r²SCAN+rVV10 run on orthorhombic CsBiCdTe₃ (space group Cmcm, #63) finished: volume = 38 Å³/atom
r²SCAN+rVV10 run on LiSrP (space group P63/mmc) finished: volume = 22 Å³/atom
r²SCAN+U run on MnP2O7 (space group P21/c) finished: volume = 11 Å³/atom
PET-OMAD-S+D3(BJ) (machine-learned potential) run on AgCd2GaS4 (space group Pmn21), -1.2% uniaxial strain along [001] finished: volume = 22 Å³/atom; vs lab value: unstrained AgCd2GaS4 (Pmn21): volume 23.30 Å³/atom (293 K, diffraction)
DFT (r2SCAN) run on monoclinic ZnSbF₅ (space group P2₁/c, #14) finished: volume = 14 Å³/atom
r²SCAN+rVV10 run on CaLa2Bi2 (space group P4/mbm) finished: volume = 34 Å³/atom
BLYP run on Co2RhNi3Mg6 (space group Immm), +2% biaxial strain in the (001) plane finished: volume = 15 Å³/atom
r²SCAN+rVV10 run on monoclinic Tl₂YUS₄ (space group P2/m, #10) finished: volume = 26 Å³/atom
DFT-LDA run on H-phase Ti₂AlN finished: volume = 13 Å³/atom
r²SCAN+U+rVV10 run on monoclinic MnGaBrCl₄ (space group C2/m, #12) finished: volume = 28 Å³/atom
DFT (PBEsol) run on tetragonal Ti₂MoCu (space group P4/mmm, #123) finished: volume = 15 Å³/atom
SCAN+rVV10 run on tetragonal carbon tetrabromide (space group I-42m, #121), at 1 GPa finished: volume = 27 Å³/atom; vs lab value: CBr4 (C2/c) at ambient pressure: volume 31.88 Å³/atom (diffraction)
DFT (r2SCAN) run on orthorhombic Zr₂CuGeSi₃ (space group Cmcm, #63) finished: volume = 16 Å³/atom
DFT (PBEsol) run on tetragonal AuAgSn (space group P4/nmm, #129) finished: volume = 20 Å³/atom
hybrid DFT (HSE06) run on tetragonal AuCuHgSnS₄ (space group I-4, #82) finished: volume = 23 Å³/atom
PET-MAD-S 1.6 (machine-learned potential) run on cubic MgPbF₆ (space group Fm-3m, #225) finished: volume = 17 Å³/atom; vs lab value: MgPbF6 (R-3): volume 13.88 Å³/atom (diffraction)
hybrid DFT (HSE06) run on V2IrRh (space group Cmmm), 1 + 1 superlattice finished: volume = 13 Å³/atom
MACE-MPA-0 (machine-learned potential) run on monoclinic Ba₂Mg₄CoPt (space group Pm, #6) finished: volume = 27 Å³/atom
HISS run on TaPtCu4 (space group F-43m) finished: volume = 13 Å³/atom
DFT (r2SCAN) run on tetragonal NiCu₄ZnAl₂ (space group P4/mmm, #123) finished: volume = 12 Å³/atom
DFT-LDA run on trigonal PdAuBi₂ (space group P-3m1, #164), at 2 GPa finished: volume = 23 Å³/atom
r²SCAN+U run on β-manganese pyrovanadate (space group C2/m, #12) finished: volume = 13 Å³/atom; vs lab value: volume 12.85 Å³/atom (diffraction)
DFT (r2SCAN) run on tetragonal CuAg₄Ga₄ (space group I4/mmm, #139) finished: volume = 16 Å³/atom
DFT (r2SCAN) run on cubic Mn₂NbAl (space group Fm-3m, #225) finished: volume = 15 Å³/atom
DFT (PBEsol) run on orthorhombic TiSTe (space group I2₁2₁2₁, #24) finished: volume = 28 Å³/atom
DFT (PBEsol) run on tetragonal HfCrAu₆ (space group P4/mmm, #123) (remark: not the ground state) finished: volume = 17 Å³/atom
SevenNet-0 (machine-learned potential) run on tetragonal Y₂CoPt₃Si₄ (space group P-4m2, #115) finished: volume = 17 Å³/atom
r²SCAN+rVV10 run on BiIr2O7 (space group Imma) finished: volume = 12 Å³/atom
rev-vdW-DF2 run on 3R-MoS2 (space group R3m), -1.5% uniaxial strain along [11-20] finished: volume = 18 Å³/atom; vs lab value: unstrained MoS2 (R3m): volume 17.61 Å³/atom (diffraction)
DFT (r2SCAN) run on cubic Ac₂SeO₆ (space group Fm-3m, #225) finished: volume = 13 Å³/atom
DFT (r2SCAN) run on Hf4TiAl3 (space group Fmmm), +1.5% biaxial strain in the (001) plane finished: volume = 19 Å³/atom
DFT (r2SCAN) run on monoclinic Cu₃Zn₃In (space group P2₁/m, #11) finished: volume = 14 Å³/atom